- ZnMnCr$_2$O$_6$ (R3, rhombohedral): DFT (PBE) largest atomic magnetic moment 2.29 μ_B, saturation magnetic polarisation J$_s$ 0.35 T, energy of the lowest non-ferromagnetic order relative to the ferromagnetic state -37 meV per magnetic atom
- La(BrO)(CO$_3$) (Amm2, orthorhombic): HSE06 hybrid DFT computed minimum direct band gap 3.50 eV
- MgPdSn (P4/nmm): r2SCAN meta-GGA solar absorptance of a flat surface 33 %, quasi-static Q$_{LSPR}$ (−ε$_1$/ε$_2$) at 633 nm 1.22, reflectivity R(λ = 633 nm) 68 %, luminous transmittance in daylight (10 nm film) 53 %, reflectance contrast between polarisations at 633 nm 11 points, intermediate-to-maximum principal plasma frequency ratio 1
- zinc-blende GaAs, +2.25% shear strain between [110] and [001]: DFT (PBEsol) lowest optical phonon frequency at Γ (imaginary shown as negative) 264.6 cm^-1, direction-averaged lattice contribution to the thermal conductivity at 300 K 35.82 W/m·K, κ$_l$,avg (300 K, no isotope scattering) 36.55 W/m·K; vs lab value: unstrained GaAs (F-43m): thermal conductivity 0.455 W/(cm K)
- HfNiGe (F$\bar{4}$3m, cubic), -3.6% biaxial strain in the (001) plane: DFT (PBEsol) density 11.11 g cm⁻³, mean distance to the closest neighbouring atom 2.471 angstrom, shortest Ni–neighbor distance in the first coordination shell 2.471 angstrom, maximum distance from Ni to its first-shell neighbors 2.471 angstrom, relative change in the (001) interplanar spacing 3.017 %
- Cs2Na3(CN2)2(N3) (Fmmm): r2SCAN meta-GGA net magnetic moment μ 0.0 μ_B/atom
- Ti5AlC3H (R3m): r2SCAN+rVV10 V/N 12 A^3/atom
- Hf2NbC2N (P3m1): PET-OMAD-S (machine-learned potential) G$_{Hill}$ 166.1 GPa, Hill Young's modulus E$_H$ 408.8 GPa, C$_{11}$ 465.4 GPa, C$_{12}$ 133.7 GPa, C$_{13}$ 161.7 GPa, C$_{33}$ 432.0 GPa
- CsCl-type TlI (Pm-3m), Te on I's site: the study of a defect (r2SCAN+rVV10, against HSE06's band edges) defect formation energy at mid-gap under the most favorable growth conditions 0.73 eV
- YbNiSiF (P4/nmm, tetragonal): r2SCAN meta-GGA ΔH$_f$ -1.9 eV per atom
- Nowotny–Juza LiMgAs: PET-OMat-S (machine-learned potential) direction-averaged lattice contribution to the thermal conductivity at 300 K 8.685 W/m·K, κ$_l$,avg (300 K, no isotope scattering) 8.848 W/m·K
- WNi2Ir (I-4m2): DFT (PBE) V/N 13 A^3/atom
- PrHBr2 (P63/mmc): DFT (PBE) ΔH$_f$ -1.5 eV per atom
- C$_3$H$_6$P$_2$O$_3$ (Pmn2$_1$, orthorhombic): r2SCAN+D4 computed band gap 5.1 eV
- MnSb$_2$ (I2$_1$2$_1$2$_1$, orthorhombic): a test of r2SCAN+rVV10's magnetic order (no splitting calculated) average altermagnetic splitting ⟨ΔE⟩ from HSE06 0.000 eV
- ilmenite-type ZnTiO$_3$ (R$\bar{3}$, rhombohedral), gap: G0W0: the Bethe-Salpeter equation (on r2SCAN's bands) BSE-calculated electron–hole binding energy of the lowest-lying spin-singlet exciton 0.546 eV, energy of the first bright exciton relative to the lowest singlet exciton 31 meV, energy spacing from the lowest singlet exciton (S$_1$) to the first nondark one 31 meV, total oscillator strength per unit volume of the lowest-energy bright exciton 0.20 per nm³, oscillator strength of the first bright exciton along its strongest polarization direction 0.3 per nm³, ΔE$_{ST}$ 112.2 meV
- SrMgSbH (P3m1, trigonal), temperature: 600, doping: 20: a constant relaxation time in r2SCAN with spin-orbit coupling CRTA Seebeck coefficient α at an n-type carrier density of 10²⁰ cm⁻³ and 600 K -223 μV K⁻¹, thermopower at 600 K for hole doping of 10²⁰ cm⁻³ within the constant scattering time approximation 170 μV K⁻¹
- Ba$_2$BiF (P4/nmm, tetragonal): r2SCAN+rVV10 V/N 33 A^3/atom
- MgInBr$_3$ (R$\bar{3}$, rhombohedral): the Bethe-Salpeter equation (on r2SCAN's bands) BSE-calculated electron–hole binding energy of the lowest-lying spin-singlet exciton 0.628 eV, energy of the first bright exciton relative to the lowest singlet exciton 0.000 meV, total oscillator strength per unit volume of the lowest-energy bright exciton 3.71 per nm³, oscillator strength of the first bright exciton along its strongest polarization direction 5.6 per nm³, ΔE$_{ST}$ 643.6 meV
- B2 RuAl (Pm$\bar{3}$m, cubic): DFT (PBE) V/N 14 A^3/atom; vs lab value: volume 13.39 Å³/atom (diffraction)
- MgPt2Al2 (P-3m1), wavelength: 633, thickness: 10: DFT (PBEsol) mean absorption cross section per unit volume of a small sphere in water at wavelengths from 700 to 1350 nm 7.0 μm² per μm³, mean interband contribution to Im ε between 800 and 2500 nm 14.6
- Cs2RbGdI6 (R3): DFT (PBE) V/N 57 A^3/atom
- Ti2AlC MAX phase (P63/mmc), at 10 GPa: DFT (PBEsol) density of states within about 0.2 eV of the Fermi energy 0.335 states/eV per atom
- CrSbI (P$\bar{6}$m2, hexagonal): rev-vdW-DF2 net magnetic moment μ 1.0 μ_B/atom
- ordered Ta$_{0.5}$Nb$_{0.5}$B$_2$ (P6/mmm, hexagonal): r2SCAN meta-GGA net magnetic moment μ 0.0 μ_B/atom
- Cs$_2$PdAs$_2$ (Cmcm, orthorhombic): r2SCAN+rVV10 density 5.23 g cm⁻³, E$_{hull}$ (compound itself excluded from the hull) -74 meV per atom, cohesive energy (E$_{coh}$) 3.08 eV per atom
- LiGaH$_4$ (C222$_1$, orthorhombic): HSE06 hybrid DFT computed minimum direct band gap 6.61 eV
- Ga$_2$NAs (P$\bar{4}$m2, tetragonal): r2SCAN meta-GGA energy difference ΔE with respect to the Pmn21 phase 106.2 meV per atom
- Sn(TeO$_3$)$_2$ (P2$_1$, monoclinic): r2SCAN, static, by perturbation theory static powder SHG coefficient 5.80 pm/V, zero-frequency NLO coefficient d for co-polarized fields, maximized over direction 7.31 pm/V
- ordered Sn$_{0.25}$Ge$_{0.75}$ (P3m1, trigonal), +1% uniaxial strain along [0001]: DFT-LDA V/N 25 A^3/atom
- AlBNP (P3m1, trigonal), +1.6% biaxial strain in the (0001) plane: GW (G₀W₀@PBE) computed band gap 2.3 eV
- Cu$_2$(AsO$_4$)F (C2/c, monoclinic): r2SCAN meta-GGA largest atomic magnetic moment 0.71 μ_B, saturation magnetic polarisation J$_s$ 0.00 T, energy of the lowest non-ferromagnetic order relative to the ferromagnetic state -15.5 meV per magnetic atom